DFT results

r²SCAN+rVV10 run on monoclinic Pu₂ThNa₃Se₆ (C2/m) finished: energy above the convex hull = 8 meV/atom, crystal binding energy relative to isolated atoms = 4.56 eV per atom, density of states at the Fermi energy = 0.69 per eV per atom, Sommerfeld parameter γ from the bare DOS at E_F = 19.7 mJ/(mol K²), density = 6.52 g/cm^3, heat of formation with spin-orbit effects included = -1.757 eV per atom
r2SCAN meta-GGA run on monoclinic Pd₄VHf₂As₄ (Pm) finished: energy above the convex hull = 37 meV/atom, crystal binding energy relative to isolated atoms = 4.83 eV per atom, density of states at the Fermi energy = 0.28 per eV per atom, Sommerfeld parameter γ from the bare DOS at E_F = 7.3 mJ/(mol K²), density = 9.87 g/cm^3, heat of formation with spin-orbit effects included = -0.711 eV per atom
r²SCAN+rVV10 run on tetragonal Bi₄SnLa₂ (I4/mmm) finished: energy above the convex hull = 108 meV/atom, crystal binding energy relative to isolated atoms = 3.81 eV per atom, density of states at the Fermi energy = 0.59 per eV per atom, Sommerfeld parameter γ from the bare DOS at E_F = 9.73 mJ/(mol K²), density = 8.90 g/cm^3, heat of formation with spin-orbit effects included = -0.658 eV per atom
r2SCAN meta-GGA run on monoclinic In₈Ca₃ (C2/m) finished: energy above the convex hull = 105 meV/atom, crystal binding energy relative to isolated atoms = 2.69 eV per atom, density of states at the Fermi energy = 0.44 per eV per atom, Sommerfeld parameter γ from the bare DOS at E_F = 11.4 mJ/(mol K²), density = 5.76 g/cm^3
r2SCAN meta-GGA run on Tm2Ni21B6 (Fm-3m) finished: energy above the convex hull = 0.0 meV/atom, density of states at the Fermi energy = 0.51 per eV per atom, Sommerfeld parameter γ from the bare DOS at E_F = 35.1 mJ/(mol K²), density = 9.27 g/cm^3, total magnetization excluding 4f moments = 1.01 μB per formula unit
r2SCAN meta-GGA run on CeMnSi2 (Cmcm) finished: energy above the convex hull = 0.0 meV/atom, crystal binding energy relative to isolated atoms = 4.79 eV per atom, density of states at the Fermi energy = 0.70 per eV per atom, Sommerfeld parameter γ from the bare DOS at E_F = 6.60 mJ/(mol K²), density = 5.59 g/cm^3
r2SCAN meta-GGA run on triclinic Pd₁₃Rh₂ (P1̄) finished: energy above the convex hull = 22 meV/atom, crystal binding energy relative to isolated atoms = 4.26 eV per atom, density of states at the Fermi energy = 0.98 per eV per atom, Sommerfeld parameter γ from the bare DOS at E_F = 34.5 mJ/(mol K²), density = 11.83 g/cm^3
r2SCAN meta-GGA run on Sr2Rh4Sn3Sb (P-4m2) finished: energy above the convex hull = 17 meV/atom, crystal binding energy relative to isolated atoms = 4.46 eV per atom, density of states at the Fermi energy = 0.51 per eV per atom, Sommerfeld parameter γ from the bare DOS at E_F = 11.9 mJ/(mol K²), density = 7.97 g/cm^3, heat of formation with spin-orbit effects included = -0.693 eV per atom
r²SCAN+rVV10 run on rhombohedral As₈Te₃ (R3̄m) finished: energy above the convex hull = 46 meV/atom, crystal binding energy relative to isolated atoms = 2.87 eV per atom, density of states at the Fermi energy = 0.08 per eV per atom, Sommerfeld parameter γ from the bare DOS at E_F = 2.0 mJ/(mol K²), density = 6.06 g/cm^3, heat of formation with spin-orbit effects included = 0.044 eV per atom
r²SCAN+U run on RbCoRu2O8 (C2/m) finished: energy above the convex hull = 80 meV/atom, density of states at the Fermi energy = 0.42 per eV per atom, Sommerfeld parameter γ from the bare DOS at E_F = 12.0 mJ/(mol K²), density = 4.05 g/cm^3
r2SCAN meta-GGA run on hexagonal Al₃CuPt₂Zr₃ (P6̄2m) finished: energy above the convex hull = 38 meV/atom, crystal binding energy relative to isolated atoms = 5.68 eV per atom, density of states at the Fermi energy = 0.50 per eV per atom, Sommerfeld parameter γ from the bare DOS at E_F = 10.62 mJ/(mol K²), density = 8.58 g/cm^3, heat of formation with spin-orbit effects included = -0.891 eV per atom
r2SCAN meta-GGA run on Ti2Co (Cmcm) finished: energy above the convex hull = 43 meV/atom, crystal binding energy relative to isolated atoms = 4.93 eV per atom, density of states at the Fermi energy = 0.81 per eV per atom, Sommerfeld parameter γ from the bare DOS at E_F = 5.76 mJ/(mol K²), density = 5.91 g/cm^3; vs expt.: Ti2Co (Fd-3m): Sommerfeld coefficient = 5.85 mJ/(mol K²) (by heat capacity, on a single crystal)
r2SCAN meta-GGA run on orthorhombic In₅Pd₂Ca (Immm) finished: energy above the convex hull = 66 meV/atom, crystal binding energy relative to isolated atoms = 3.29 eV per atom, density of states at the Fermi energy = 0.31 per eV per atom, Sommerfeld parameter γ from the bare DOS at E_F = 5.76 mJ/(mol K²), density = 7.49 g/cm^3
r2SCAN meta-GGA run on hexagonal InTi₄GeC₂ (P6̄m2) finished: energy above the convex hull = 9 meV/atom, crystal binding energy relative to isolated atoms = 5.87 eV per atom, density of states at the Fermi energy = 0.38 per eV per atom, Sommerfeld parameter γ from the bare DOS at E_F = 7.12 mJ/(mol K²), density = 5.91 g/cm^3
r2SCAN meta-GGA run on Ta4W3 (R-3m) finished: energy above the convex hull = 35 meV/atom, crystal binding energy relative to isolated atoms = 8.02 eV per atom, density of states at the Fermi energy = 0.83 per eV per atom, Sommerfeld parameter γ from the bare DOS at E_F = 13.65 mJ/(mol K²), density = 17.88 g/cm^3, heat of formation with spin-orbit effects included = -0.055 eV per atom
r²SCAN+rVV10 run on orthorhombic PuRb₂CsBr₅ (Immm) finished: energy above the convex hull = 58 meV/atom, crystal binding energy relative to isolated atoms = 3.40 eV per atom, density of states at the Fermi energy = 0.12 per eV per atom, Sommerfeld parameter γ from the bare DOS at E_F = 2.61 mJ/(mol K²), density = 4.19 g/cm^3, heat of formation with spin-orbit effects included = -1.854 eV per atom